DFT results

## Sr3Y2P4 [C2/c, no. 15]
DFT-r2SCAN results
magnetic moment: 0.0 μB/atom

## Sc4MgO [C2/c, no. 15]
DFT-r2SCAN results
absolute value of the nuclear quadrupole coupling constant of oxygen: 0.403 MHz
highest NQR transition frequency for O: 0.120 MHz

## Li4Sr2PbSn [Pmm2, no. 25]
DFT-r2SCAN results
Li–Li nearest-neighbor distance: 2.82 angstrom
d_NN(Li–Sn): 2.84 angstrom
d_NN(Li–Pb): 2.87 angstrom
d_NN(Li–Sr): 3.46 angstrom
d_NN(Sr–Pb): 3.47 angstrom

## Al3BP3Sb [Amm2, no. 38]
LAK results
harmonic mean of the directional hole effective masses: 0.295 m₀

## AuPdNiGa [Pmmm, no. 47]
DFT-PBEsol results
remark: doubtful: it relaxed to a cell whose proportions differ from the given one's by over 8%
atomic volume: 14 Å³/atom

## Cu2Al4Si3As8Te [P1], temperature: 300
Boltzmann equation in PET-MAD, on a structure that the potential relaxed and DFT didn't results
directionally averaged lattice contribution to the thermal conductivity at 300 K (MLFF + BTE): 13.66 W/mK
phonon thermal conductivity in the direction of highest conductivity at 300 K from Boltzmann transport calculations with an ML potential: 15.46 W/mK
Boltzmann-transport lattice thermal conductivity κ_l along the poorest-conducting direction at 300 K from a machine-learned force field: 11.42 W/mK
κ_L anisotropy (max/min) at 300 K from the phonon BTE with an ML potential: 1.35
directionally averaged lattice thermal conductivity κ_L of the isotopically pure crystal at 300 K from the phonon BTE with an ML potential: 13.85 W/mK
avg. phonon linewidth/frequency (300 K, BTE, ML potential): 0.66 %

## Ba0.5Sr0.5TiO3/Ba0.5Ca0.5Hf0.75Ge0.25O3 heterojunction, strained to SrHf0.25Ti0.75O3 (001)
a dielectric-dependent hybrid + spin-orbit coupling results
VBO (Ba0.5Sr0.5TiO3 − Ba0.5Ca0.5Hf0.75Ge0.25O3): 0.599 eV
theoretical band gap E_g of Ba0.5Sr0.5TiO3: 3.285 eV
theoretical band gap E_g of Ba0.5Ca0.5Hf0.75Ge0.25O3: 6.226 eV

## LiAg(BF4)2 [P-3m1, no. 164]
DFT-r2SCAN results
d_NN(B–F): 1.39 angstrom
d_NN(Li–F): 2.00 angstrom
d_NN(Ag–F): 2.57 angstrom

## In3Y2SbTe6 [Cm, no. 8]
optB88-vdW results
remark: doubtful: the gap is so narrow that the bands may be inverted
harmonic mean of the directional hole effective masses: 0.297 m₀

## Ca3Cd(CO3)4 [R32, no. 155]
DFT-HSE06 results
theoretical E_g^dir: 5.27 eV
theoretical energy gap including spin-orbit interaction: 5.27 eV

## Na2FeN2 [Ibam]
DFT-r2SCAN results
Fe 3d contribution to N(E_F) in states per eV per Fe atom: 0.14
N 2p contribution to N(E_F) in states per eV per N atom: 0.15

## C2H10Ce2F10N2 [C2/c, no. 15], neutral V_{N}, N-rich chemical potentials
r²SCAN+rVV10 results
formation energy without structural relaxation: 9.62 eV

## Ba3PtIn3Sn2 [P-62m, no. 189]
DFT-r2SCAN results
free-carrier plasma energy without interband screening: 2.71 eV
lowest principal unscreened plasma frequency: 2.46 eV
lowest plasmon frequency: 10.71 eV
−Re(ε)/Im(ε) at a wavelength of 633 nm: 0.18
solar-weighted absorptance of an optically thick sample: 45 %
visible light transmission (VLT) through a 10 nm film: 27 %

## ordered Cd0.4Zn0.6Se0.4Te0.6 [Cm, no. 8]
DFT-PBEsol results
compression modulus: 51 GPa

## BaPrCuS3 [Cmcm, no. 63], (011) facet
r²SCAN+rVV10 results
surface formation energy: 0.7 J m⁻²

## NiAs-type ScTe [P63/mmc], at 600 K
r²SCAN+rVV10 results
remark: metallic, and in good metals electrons carry most of the heat; by r2SCAN, their part is 17 W/(m K) at 300 K; the lattice part leaves out scattering by electrons, so may be too high
κ_L,a: 3.9 W/mK
b-axis lattice thermal conductivity: 3.9 W/mK
κ_ph ∥ c: 7.2 W/mK

## HfNiRhAl [F-43m, no. 216]
DFT-r2SCAN results
elastic shear modulus: 60.4 GPa
tensile modulus: 164 GPa
Poisson's ratio: 0.35
density ρ: 10.4 g/cm3
bulk modulus −V(∂P/∂V): 186 GPa
universal elastic anisotropy index: 1.1

## niobium subcarbide (Nb2C) [P-3m1, no. 164]
DFT-r2SCAN results
Nb-projected mean phonon frequency: 207 cm-1
C-projected mean phonon frequency: 589 cm-1

## CaCu2Si [R3m, no. 160]
DFT-r2SCAN results
hyperbolic bandwidth: 0.10 eV
average interband contribution to Im(ε) in the 800–2500 nm range: 16

## tetragonal indium monotelluride
r²SCAN+rVV10 results
theoretical band gap: 0.0 eV
measured: band gap 0.22 eV (polycrystal, optical absorption)

## C6H6N2O2 [P21/c, no. 14]
r²SCAN+rVV10 results
theoretical band gap: 2.9 eV

## Ti9O2N4 [P-3c1, no. 165], (0001) facet, O termination above 3 Ti
DFT-r2SCAN results
work function φ: 4.4 eV

## NpB2O6 [C2, no. 5]
DFT-HSE06 results
theoretical band gap: 3.6 eV

## TeSe2 [C2], at 300 K
r²SCAN+rVV10 results
cubic force at classical thermal amplitudes (% of harmonic): 20
four-phonon share of heat-carrying phonon scattering in per cent: 8
coherences' conductivity κ_C as a percentage of total lattice thermal conductivity: 2